BaTa2S6 (P-31m) was studied in BLYP, where its average volume per atom equals 28.5 Å³/atom.

Within HSE06 hybrid DFT, Cu2InFeSe4 (I-42m) is found to have a net spin moment of 0.62 μB/atom.

Au5Sr6 (Immm) was studied in r2SCAN meta-GGA, where its interband part of Im ε(ω) at a photon energy of 3 eV equals 4.0 and its interband part of Im ε(ω) at a photon energy of 5 eV equals 4.9.

digallium pentatelluride (Ga2Te5) (I4/m) (+2.4% biaxial strain in (001), no Poisson relaxation) was studied in DD-PBE0, where its theoretical E_gap equals 1.49 eV. In experiments on Ga2Te5 (I4/m), the smallest direct gap is 1.36 eV (film, optical absorption corrected for scattering).

BiTi2Sc2Sb (I4mm) was studied in DFT (PBEsol), where its min. optical phonon freq. at Γ (imag. as negative) equals 81.82 cm^-1.

Within HSE06 hybrid DFT, Sr2PbTeO6 (C2/m) is found to have a formation energy of -1.90 eV per atom.

Electrons in cubic barium zirconium oxide (Pm-3m) was studied in r2SCAN + SOC, where its maximum PF/τ at 300 K equals 13 ×10¹⁰ W/(m K² s), its maximum PF/τ at 600 K equals 42 ×10¹⁰ W/(m K² s) and its maximum PF/τ at 900 K equals 79 ×10¹⁰ W/(m K² s).

Within r2SCAN meta-GGA, Co6ZrAs4 (P-6m2) is found to have an average volume per atom of 13.0 Å³/atom.

Within vdW-DF-cx, Au4CsRbAsP (F222) (remark: doubtful: it includes the strain energy of another functional's geometry) is found to have a ΔE_mix vs. I-4m2 RbCsAu4P2 and I-4m2 RbCsAu4As2 of -1.043 meV per atom.

Within r2SCAN+rVV10 with HSE06 band edges, a tetragonal InGaAs2(100) [zincblende (110)]/monoclinic SrBi2O4(100) junction, coincidence cell 2 is found to have a valence band step from the substrate to the film of 2.05 eV and a conduction band step from the substrate to the film of -0.921 eV.

Sn3InRh (C2/m) was studied in r2SCAN meta-GGA, where its formation energy equals -0.18 eV per atom.

Within r2SCAN+rVV10, P4/nmm LaSF(001) on R-3m CaUO4(01-12) is found to have a work of separation (WoS) of 0.65 J/m^2, a minimum atom–atom distance between film and substrate of 2.33 Å and an interface dipole potential of 0.87 eV.

Within RPBE, the (10-10) surface plane of Pd13Ir3Sb16 (P-3m1) is found to have a RPBE adsorption energy of H of -0.31 eV, a RPBE adsorption energy of S of -0.49 eV and a difference in energy of adsorption (H minus S) at the GGA-RPBE level of 0.19 eV.

orthorhombic PtGe(001) on a cubic HfW2(100) substrate was studied in r2SCAN+rVV10, where its work of separation (WoS) equals 4.19 J/m^2, its minimum atom–atom distance between film and substrate equals 2.56 Å and its Φ(film) − Φ(substrate) equals 0.855 eV.

C10H6As4Te4 (Fmmm) was studied in rVV10, where its theoretical E_gap equals 0.21 eV.

Within r2SCAN + SOC, holes in TiSrTeO6 (P312) (remark: The holes are so heavy that they may hop rather than move in bands, which the calculation assumes) is found to have a Seebeck coefficient α for a doping density of 1e+18/cm³ at 300 K of 785 μV/K, a Seebeck coefficient α for a doping density of 1e+19/cm³ at 300 K of 587 μV/K, a Seebeck coefficient α for a doping density of 1e+20/cm³ at 300 K of 388 μV/K and a Seebeck coefficient α for a doping density of 1e+21/cm³ at 300 K of 187 μV/K.

Within MACE-MPA-0 (machine-learned potential), Al4Y6CdMg (P4/mmm) is found to have a stiffness matrix element C44 of 51.20 GPa, a νH of 0.261, an isotropic aggregate VP of 4.722 km/s, a polycrystalline transverse sound velocity of 2.687 km/s and an elastic-constant Debye temperature TD of 304.9 K.

Within r2SCAN + SOC, electrons in In2Sr (P63/mmc) (remark: The undoped crystal's own electrons and holes change the coefficient by 10 μV/K or more up to 10²⁰ per cm³ at 300 K, up to 10²¹ at 600 K and up to 10²¹ at 900 K, and the second set's often at heavier doping and lower temperature too. Those values hang on the overlap, and on giving electrons and holes the same relaxation time. r2SCAN can close a real gap. HSE06 gives these bands no gap) is found to have a maximum PF/τ at 300 K of 15 ×10¹⁰ W/(m K² s), a maximum PF/τ at 600 K of 44 ×10¹⁰ W/(m K² s) and a maximum PF/τ at 900 K of 72 ×10¹⁰ W/(m K² s).

Within r2SCAN meta-GGA, Pd6GeBi (P4/mmm) is found to have a reflectance at a wavelength of 450 nm of 66 %, a reflectance at a wavelength of 550 nm of 67 %, a reflectance at a wavelength of 633 nm of 67 % and a reflectance at a wavelength of 650 nm of 67 %.

Pb2Cs2O3 (I213) was studied in r2SCAN meta-GGA, where its mean electronic dielectric constant ε∞ equals 4.274, its mean long-wavelength refractive index equals 2.067 and its extraordinary minus ordinary refractive index equals 0.000.

Within r2SCAN meta-GGA, a random alloy of RuGe0.75Si0.25 (P213) is found to have an enthalpy of mixing of 8.7 meV per atom, a solid-solution interaction parameter W of 0.093 eV per shared site, a density of 9.66 g cm⁻³ and a (V − V_Vegard)/V_Vegard of 0.1 %.

Within r2SCAN meta-GGA, ZrRhCu2 (I-4m2) is found to have an average Bader volume per Zr atom of 12.7 Å³, an average Bader volume per Rh atom of 18.5 Å³ and an average Bader volume per Cu atom of 13.5 Å³.

Within r2SCAN+rVV10 with HSE06 band edges, D03 Fe3Al(110)/orthorhombic LiC(101) (remark: this method failed a lab check: a barrier's change between two metals on one substrate) is found to have a Schottky barrier Φn of 0.28 eV and a Schottky barrier Φp of 4.36 eV.

MnScLiNaSe4 (P2/m) was studied in r2SCAN meta-GGA, where its average volume per atom equals 21.3 Å³/atom.